- AuSnS2 in R-3m, rhombohedral, Mössbauer hyperfine parameters of 119Sn: r2SCAN+rVV10 δ(Sn) relative to CaSnO3 or SnO2 2.83 mm/s, Sn quadrupole splitting -0.16 mm/s, V_zz at the Sn nucleus 1.93 ×10²¹ V/m², tin electric field gradient (EFG) asymmetry parameter 0.00
- In4AlN5 in Cm, monoclinic: DFT (PBEsol) E_form -0.2 eV/atom
- TiNb2Si2C5 in P3m1, trigonal: DFT (r2SCAN) lowest q = 0 optical phonon frequency ν_opt (minus sign if imaginary) 57.37 cm⁻¹
- Cd2CoO4 in Fd-3m, cubic: r2SCAN+U total magnetic moment per atom 0.0 Bohr magnetons per atom
- YV2Ga4 in I4/mmm, tetragonal: DFT (r2SCAN) total magnetic moment per atom 0.0 Bohr magnetons per atom
- VMo2AlC2 in P6_3/mmc, hexagonal: SevenNet-0 (machine-learned potential) lowest q = 0 optical phonon frequency ν_opt (minus sign if imaginary) 38.02 cm⁻¹
- Zn2GeO4 in R-3, -3% uniaxial strain along [0001]: rigid-ion Morse (force field) V/N 13 Å³ per atom [experiment: unstrained Zn2GeO4 (R-3): volume 13.41 Å³/atom (diffraction)]
- amorphous silicon boron strontium oxide (B/(Si+B+Sr) = 0.36, Sr/(Si+B+Sr) = 0.12): r2SCAN+rVV10 (remark: a learned potential made the glass) dielectric constant (electronic part) 2.28, total static dielectric constant 5.21